Simulation summary

According to r²SCAN, GaNi3 (No. 221) has a bulk modulus of 203 GPa.
At the r²SCAN+rVV10 level, Ni(001) on Sb2O3(100) (valentinite structure) (remark: this method failed a lab check: a work of adhesion's change between two substrates) shows a work of separation of 0.85 J/m², a work of adhesion (at most twice the metal's surface energy) of 0.85 J/m² and a contact angle of 135 degrees.
At the PET-MAD-S 1.6 (machine-learned potential) level, Nb2Ta2CN (No. 156) shows a lowest optical phonon at the zone centre (negative if imaginary) of 46.82 cm⁻¹.
According to r²SCAN, InAu (No. 194) has a bulk modulus of 86 GPa.
At the r²SCAN level, the (112) surface of Ba2InGa3Al4 (P-4m2) (ending in GaAl over Ba2InGaAl2) shows a tensile surface stress averaged over directions of 1.3 N/m.
According to r²SCAN, In4Pt2Mg (No. 166) has a mean Bader basin volume (Mg) of 8.3 Å³, a mean Bader basin volume (Pt) of 28.2 Å³ and a mean Bader basin volume (In) of 23.8 Å³.
At the r²SCAN+rVV10 level, Th2RbSe6 (No. 71) shows an electrons per atom (filled shells, Rb 4p) of 6.0, a band centre from the Fermi level (filled shells, Rb 4p) of -11.26 eV, an electrons per atom (filled shells, Th 6d) of 2.3, an electrons per atom (filled shells, Th 5f) of 0.6, a band centre from the Fermi level (filled shells, Th 5f) of -2.13 eV and an electrons per atom (filled shells, Se 4p) of 4.4.
According to r²SCAN+rVV10, Y6WBi2 (P-62m) has a resistivity times mean free path along worst axis of 42.5 ×10⁻¹⁶ Ω m² and a spin polarisation of current of -10 %.
At the r²SCAN level, 2H-zinc monoselenide shows a mean linear thermal expansion (100 K) of 4.2 ppm/K, a mean linear thermal expansion (200 K) of 7.2 ppm/K, a mean linear thermal expansion (300 K) of 8.1 ppm/K, a mean linear thermal expansion (400 K) of 8.4 ppm/K, a mean linear thermal expansion (500 K) of 8.5 ppm/K and a mean linear thermal expansion (700 K) of 8.6 ppm/K. In experiments on ZnSe (F-43m), the linear thermal expansion coefficient is 7.2 10⁻⁶/K (300 K).
At the r²SCAN+U shifted to the HSE06 gap level, CrAuO4 (No. 11) shows an electronic permittivity of 18.3, a birefringence at long wavelengths of 4.035, a birefringence at 589 nm of 2.996, an onset of direct absorption at 1 per μm of 1.13 eV and a calculated onset above band gap of 0.02 eV.
At the optB88-vdW level, AuSc (No. 221) shows a formation energy of -0.9 eV/atom. In experiments on it, the formation enthalpy is -152 kJ/mol.
At the HSEsol level, IrPS (No. 31) shows a calculated band gap of 1.9 eV.
At the r²SCAN+rVV10 level, Fm-3m SrS(100) on Fm-3m MgS(100) shows a work of separation of 0.391 J/m², a shortest distance across of 2.60 Å and an interface dipole of -0.589 eV.
At the r²SCAN level, ZnCu2GeSe3Te (No. 8) (on the lattice of Cu2CdGeSe3Te) shows a mean distance to the nearest neighbour of 2.474 Å and a mean distance from the Zn site to its 4 nearest neighbours of 2.588 Å.
According to r²SCAN+U+rVV10, TlCu3Br8 (Pm) has a band centre from the Fermi level (filled shells, Br 4p) of -2.88 eV.
According to r²SCAN, Ti4InC2Sb (P-6m2) has an interband ε2 (0.5 eV) of 71, an interband ε2 (0.75 eV) of 43, an interband ε2 (1 eV) of 33, an interband ε2 (1.25 eV) of 26, an interband ε2 (1.5 eV) of 25 and an interband ε2 (2 eV) of 17.
At the r²SCAN level, RhPd3Ge2 (Pmc21) shows a field gradient Vzz (Rh) of 1.72 ×10²¹ V/m² and a field gradient's asymmetry (Rh) of 0.87.
At the r²SCAN with hybrid band edges level, an amorphous Ta2O5/3C-SiC stack (remark: a learned potential made the glass; this method failed its lab check) shows an electron barrier of 1.154 eV and a hole barrier of 2.304 eV.
At the r²SCAN+U level, Mn2TiO4 (P4322) (at 300 K) shows a frequency below which heat is carried (50%) of 55 cm-1 and a frequency below which heat is carried (90%) of 101 cm-1.
At the r²SCAN+rVV10 level, oP10-CrB4(001)/cubic GaSb(110) shows a shortest distance across of 2.12 Å and an interface dipole of 0.33 eV.
At the revPBE+D3 level, barium boride (No. 221) shows an isotropic shear modulus of 139 GPa, an isotropic Young's modulus of 319 GPa, an isotropic Poisson's ratio of 0.148, an elastic constant C11 of 405 GPa, an elastic constant C12 of 24.0 GPa and an elastic constant C13 of 24.0 GPa. In the lab, BaB6 (Pm-3m) shows a Young's modulus of 385.4 GPa (293 K).
At the r²SCAN level, CaYPd5P2 (P4/mmm) shows a formation energy of -0.9 eV/atom.
At the r²SCAN level, BaBiO2I (Cmcm) shows a shear modulus of 19.5 GPa, a Young's modulus of 49.8 GPa, a Poisson ratio of 0.28, a density of 6.56 g/cm³, a hydrostatic bulk modulus of 33.0 GPa and a universal anisotropy index of 1.2.
According to r²SCAN, Sr2ZrOsO6 (C2/m) has a magnetic moment of 0.2 μB/atom.
According to r²SCAN, a disordered solid solution of Zr1.5Hf0.5Si (No. 140) has a mixing energy of 2.3 meV/atom, an interaction parameter of 0.019 eV per shared site, a density of 7.34 g/cm³ and a volume above Vegard's law of 0.0 %.
At the MS-PBEl level, Hg3MnSe4 (No. 215) (no spin) shows a volume of 28 Å³/atom.
At the r²SCAN+U level, Ti2Ca3Si4O14 (No. 15) shows an effective density of valence states at 300 K of 3.8e+20 per cm³, a distance to the next valence band of its spin of 0.08 eV and a distance to the valence top of the other spin of 2.76 eV.
According to r²SCAN, Ti2Zn2InGa (P-6m2) has a density of states within about 0.2 eV of the Fermi level of 0.302 states/eV per atom, a Drude plasma energy (mean over directions) of 1.708 eV, a Drude plasma energy (in the basal plane) of 1.611 eV, a Drude plasma energy (along c) of 1.887 eV, a resistivity times mean free path, ρλ (mean over directions) of 57.14 10⁻¹⁶ Ω m² and a resistivity times mean free path, ρλ (in the basal plane) of 61.17 10⁻¹⁶ Ω m².
At the HSE level, Mo4GeC2As (P-6m2) shows a volume of 13 Å³/atom.
At the r²SCAN level, Zr5BSb3 (No. 193) shows a unscreened plasma energy of free electrons of 2.43 eV, a least unscreened plasma energy over polarisations of 2.24 eV, a lowest plasmon of 17.53 eV, a sunlight absorbed by an opaque piece of 45 %, a daylight through a 10 nm film of 24 % and a width of hyperbolic range of 0.00 eV.
According to HSE, brucite (MDH) has an electronic permittivity of 2.47, a refractive index of 1.57, a birefringence of 0.008, a reflectance below the gap of 0.049 and an electronic polarisability of 3.08 Å³ per formula unit. As measured, it has an electronic permittivity of 2.5 (brucite, single crystal, along c, square of measured refractive index), a refractive index of 1.57 and a size of the birefringence of 0.021 (brucite, single crystal, at 589 nm, maximum birefringence).
At the r²SCAN level, ZrTi3C2S2 (P3m1) shows a calculated band gap of 0.0 eV.